MgPd$_2$Sc$_2$ (#127) was studied in r²SCAN, where its reflectance at a wavelength of 450 nm equals 45 %, its reflectance at a wavelength of 550 nm equals 54 %, its reflectance at a wavelength of 633 nm equals 58 % and its reflectance at a wavelength of 650 nm equals 59 %.
Within LDA, Ba$_2$O$_6$PbZr (#87) is found to have a wavenumber of the lowest-lying optical phonon at the Brillouin zone centre (negative if imaginary) of 27.02 cm-1, an average ε$_∞$ of 5.199, a zero-frequency electronic refractive index (directional average) of 2.280 and a linear birefringence (e-ray index minus o-ray index) of 0.021.
Within r²SCAN, Pd$_3$PtSc$_4$ (#166) is found to have a reflectance at a wavelength of 450 nm of 20 %, a reflectance at a wavelength of 550 nm of 41 %, a reflectance at a wavelength of 633 nm of 61 % and a reflectance at a wavelength of 650 nm of 64 %.
CuGa3O6 (P2/c) was studied in r²SCAN, where its theoretical density equals 6.39 g/cm³, its energy relative to competing phases equals 35 meV/atom and its atomization energy per atom equals 4.63 eV per atom.
Within r²SCAN with HSE06 band edges, a europium atom occupying a strontium lattice site in strontium gallate (#4) (Wyckoff 2a (0.2, 0, 0.04), at the chemical potential limit that most favors the defect) is found to have a formation energy at the VBM for charge state +2 of -2.18 eV, a formation energy at the VBM for charge state +1 of -2.63 eV, a formation energy at the VBM for charge state 0 of 0.34 eV and a formation energy at the VBM for charge state -1 of 5.48 eV.
Ba3Ti2MoO9 (C2/m) was studied in r²SCAN+U, where its ω$_{max}$ equals 750 cm-1, its average phonon frequency equals 307 cm-1, its Debye temperature from the mean phonon frequency equals 589 K, its width of the widest forbidden frequency range between phonon bands equals 79 cm-1, its zero-point energy correction equals 57.1 meV/atom and its constant-volume specific heat capacity at 298 K equals 0.408 J/g·K.
zinc-blende cadmium oxide (at p = 9 GPa) was studied in PBEsol (remark: without LO-TO splitting), where its highest optical phonon frequency at Γ equals 390 cm-1. As measured, CdO (rocksalt, Fm-3m) at ambient pressure has a highest zone-centre phonon of 262 cm⁻¹ (infrared measurements).
Within r²SCAN with HSE06 band edges, a magnesium atom occupying a scandium lattice site in BaO$_{10}$Sc$_2$Si$_3$ (#11) is found to have an unpaired-electron count n$_{unp}$ at a net charge of +1 of 0.00, an unpaired-electron count n$_{unp}$ at a net charge of 0 of 1 and an unpaired-electron count n$_{unp}$ at a net charge of -1 of 0.00.
Within SG4, TiPtCu (P4/nmm) is found to have a DOS within ~0.2 eV of E$_F$ of 0.413 states/eV per atom.
a Hf(10$\bar{1}$0)/AlN(10$\bar{1}$0) stack was studied in r²SCAN+rVV10, where its minimum distance across the interface d$_{min}$ equals 2.06 angstrom and its interfacial dipole shift equals -0.0262 eV.
Within HSE06, a bismuth-site vacancy in BiI$_5$Sr$_4$ (#12) (remark: further charges may be stable) is found to have a (+2/+1) level relative to the valence band maximum of 0.32 eV, a (+2/+1) level's depth below the conduction band minimum of 1.67 eV, a (+1/0) level relative to the valence band maximum of 1.88 eV and a (+1/0) level's depth below the conduction band minimum of 0.11 eV.
Within r²SCAN on a learned potential's paths, boron vacancy hopping in B$_3$Cr$_2$ (#63) (path: the easiest that leads in all three directions) is found to have an E$_m$ (3D) of 4.53 eV.